Calculated properties

Calculations on tetragonal Au4PtPd3 (I4/mmm, #139) with r2SCAN yield an avg. Bader charge (Pd) of 0.09 e, an avg. Bader charge (Pt) of -0.13 e and an avg. Bader charge (Au) of -0.04 e.
With HSE06, we obtain for orthorhombic tantalum disilicide (Cmcm, #63) an average volume per atom of 15 Å³ per atom. In the lab, TaSi2 (P6422) shows a volume of 14.47 Å³/atom (diffraction).
Calculations on monoclinic SnCu2O5 (C2/c, #15) with r2SCAN yield a total magnetic moment per atom of 0.0 Bohr magnetons per atom.
With r2SCAN+rVV10 shifted to the HSE06 gap, we obtain for Tl2GeIBrCl2 (I4mm) a calculated offset of the absorption onset above the band gap of 0.01 eV, a direct absorption onset at α = 10 μm⁻¹ of 2.90 eV, a linear absorption coefficient (direct transitions, 589 nm) of 8.7 per μm and an ideal solar cell efficiency for a 0.5 μm thick absorber with direct absorption only of 23.7 %.
With r2SCAN+rVV10, we obtain for monoclinic iodine dioxide (P21/c, #14) a band gap pressure coefficient of -31.2 meV/GPa, a calculated band gap volume deformation potential of 0.95 eV, a calculated direct band gap deformation potential ∂Eg,dir/∂ln V of 0.69 eV and a hydrostatic bulk modulus of 30.6 GPa.
With PBEsol, we obtain for Y3Co2Sn3 (C2/m) (-1.5% biaxial strain in the (001) plane) a D(E) averaged from about 0.2 eV below to about 0.2 eV above EF of 0.666 states/eV per atom, an energy relative to the unstrained structure of 5.775 meV atom⁻¹ and an average in-plane stress (σxx + σyy)/2 (tensile > 0) of -2.835 GPa.
Calculations on orthorhombic AlCl2F (Immm, #71) with r2SCAN+rVV10 shifted to the HSE06 gap yield a long-wavelength refractive index of 1.69, a clamped-ion dielectric permittivity ε(∞) of 2.85, a n(589 nm) of 1.71, a Δn (long-wavelength limit) of 0.145, a birefringence at a wavelength of 589 nm of 0.154 and an Abbe number of 61.
Calculations on monoclinic Co2NbTa (P21/m, #11) with r2SCAN yield a calculated Eg (with SOC) of 0.00 eV.
With optB88-vdW, we obtain for cubic Laves phase Pt2Gd (remark: in its own antiferromagnetic order) a total magnetic moment per atom of 0.0 Bohr magnetons per atom. When it is measured, the saturation moment per atom is 2.26 μB.
Calculations on MgGeP2(110) grown on SnTe(110) with r2SCAN+rVV10 with HSE06 band edges yield an Ev(MgGeP2) - Ev(SnTe) of -1.02 eV and an Ec(MgGeP2) - Ec(SnTe) of 0.811 eV.
With r2SCAN, we obtain for tetragonal Ga2Ir2FeTi2Mg (P-4m2, #115) a density of states at the Fermi energy including spin-orbit interaction of 0.47 per eV per atom.
Calculations on monoclinic ZrBiSrCs3Te3 (P21/c, #14) with r2SCAN yield a total magnetic moment per atom of 0.0 Bohr magnetons per atom.
With r2SCAN, we obtain for LaRhIr (Imma) a colour parameter L* of 82, a CIELAB a* of 3, a CIELAB b* of 9 and a C* (CIELAB color) of 9.
With a dielectric-dependent hybrid + spin-orbit coupling, we obtain for the interface of BaZr0.75Ge0.25O3 with PbHf0.75Ge0.25O3, strained to PbHf0.75Ge0.25O3 (001) (remark: this method failed a lab check: barrier for electrons) an Ec(PbHf0.75Ge0.25O3) - Ec(BaZr0.75Ge0.25O3) of -1.20 eV.
Calculations on a Se vacancy defect in monoclinic Sr5SeS4 (C2/m, #12) with r2SCAN+rVV10 with HSE06 band edges (remark: further charges may be stable) yield a (2+/1+) defect level above the top of the valence band of 1.48 eV, a (2+/1+) defect level below the bottom of the conduction band of 1.81 eV, a (1+/0) defect level above the top of the valence band of 2.79 eV and a (1+/0) defect level below the bottom of the conduction band of 0.51 eV.
With HSE06, we obtain for CsBiS2 (C2/c) a calculated band gap of 2.7 eV. Measurements on CsBiS2 (γ) find a band gap of 1.1 eV.
Calculations on rhombohedral Fe2Co7Si3O16 (R3m, #160) with r2SCAN yield a mass density of 5.25 g/cm³, a decomposition energy ΔEd (compound minus competing phases) of 56 meV atom⁻¹ and an atomisation energy per atom of 5.45 eV atom⁻¹.
With r2SCAN+U, we obtain for cubic PuFr2Br6 (Fm-3m, #225) an average volume of francium atoms by Bader partitioning of 44.9 Å³, an average volume of plutonium atoms by Bader partitioning of 19.0 Å³ and an average volume of bromine atoms by Bader partitioning of 41.3 Å³.
With r2SCAN+rVV10, we obtain for monoclinic platinum(II) nitrate (P21/c, #14) a nearest-neighbour bond length d(N–O) of 1.20 angstrom and a nearest-neighbour bond length d(Pt–O) of 1.99 angstrom.
With r2SCAN+U, we obtain for orthorhombic NiGeO3(001) surface (Pmma, #51) (O termination above Ge and 2 O) a filled surface-state level above Ev of 0.17 eV and a direction-averaged surface stress (tensile positive) of 0.3 N/m.
With r2SCAN+rVV10, we obtain for monoclinic C12H9N2O5PV (P21/m, #11) a mass density of 1.94 g/cm³.
With r2SCAN, we obtain for rhombohedral Pt2CoRh(11-20) surface (R-3m, #166) (5.4 Å film) (remark: doubtful) a work function Φ of 4.9 eV.
With r2SCAN+rVV10, we obtain for Ca6PoSe5 (C2/m) an effective mass of electrons of 0.40 m0.
With r2SCAN, we obtain for cubic Ga2Ca6NF (Fm-3m, #225) a Re εr at 633 nm wavelength of 6.9 and an imaginary permittivity ε″ at 633 nm of 6.6.